The element technetium has an ionization energy of 7.12 eV. The ionization energy of samarium is 5.64 eV.